Calculated properties

With r²SCAN, we obtain for Ge₂Rh₃SiTi₃ [#189] a volume per atom of 15 Å³/atom.
With r²SCAN, we obtain for Ag₂O₄PTl [#121] a volume per atom of 15 Å³/atom.
Calculations on O₁₂WY₆ [#148] (uniaxial [0001] strain of -2.4%) with PBEsol yield a volume per atom of 13 Å³/atom. When unstrained O12WY6 (R-3) is measured, the volume is 13.48 Å³/atom (diffraction).
With r²SCAN, we obtain for CaO₆RhY₂ [#14] a volume per atom of 13 Å³/atom.
With r2SCAN+U, we obtain for CdCoF₆Li [#15] a volume per atom of 12 Å³/atom.
With HSE06, we obtain for Cu2ZnGeTe4 [I-4] (-1.5% biaxial strain in the (001) plane) a volume per atom of 27 Å³/atom.
With HSE06, we obtain for RuPtP [F-43m] a volume per atom of 14 Å³/atom.
Calculations on carbon diselenide (CSe₂) [#60] with rev-vdW-DF2 yield a volume per atom of 29 Å³/atom.
Calculations on IrNdOs₃Sb₁₂ [#148] with r²SCAN yield a volume per atom of 24 Å³/atom.
With r²SCAN, we obtain for NiTi₄ [#87] a volume per atom of 15 Å³/atom.
With PBEsol, we obtain for cubic boron arsenide (uniaxial [001] strain of +3%) a volume per atom of 14 Å³/atom. Measurements on unstrained BAs (F-43m) find a volume of 13.63 Å³/atom (diffraction).
Calculations on BiO₅VZn [#14] with HSE06 yield a volume per atom of 14 Å³/atom.